First-principles data

Formula, Symmetry, Case, Theory, Computed band gap [eV], observed
spinel MgSc2Se4, Fd-3m, -, HSE06, 2.0, "band gap = 2.3 eV (powder, optical absorption)"
tetragonal AuGaS2, I-42d, -, SCAN0, 1.8, -
LuInO3, Ibca, -, r²SCANh, 3.5, -
Al5As3S3, Pmm2, -, G0W0 with spin-orbit coupling, 2.8, -
cubic Sr3Ni4In4, I-43m, -, PBEsol, 0.0, -
trigonal MoAs2Te2, P3, -, HSE06, 1.2, -
tetragonal Be4Te3S, P-4m2, -, HSE06, 2.5, -
triclinic C6H8N10O10, P-1, -, rMS-RPBEl, 2.7, -
tetragonal Zn4BeS5, I-4, -, DD-RSH-CAM with spin-orbit coupling, 4.5, -
PbSiS4, I-4, on the lattice of GeSiS4, HSE06, 2.0, -
rhombohedral RbNaIn2Br6, R3, -, HSE06, 2.1, -
coesite (SiO2), C2/c, -2% biaxial strain in the (100) plane, GW (G₀W₀@r²SCAN), 9.1, unstrained SiO2 (phase not stated): band gap = 9.0 eV (300 K)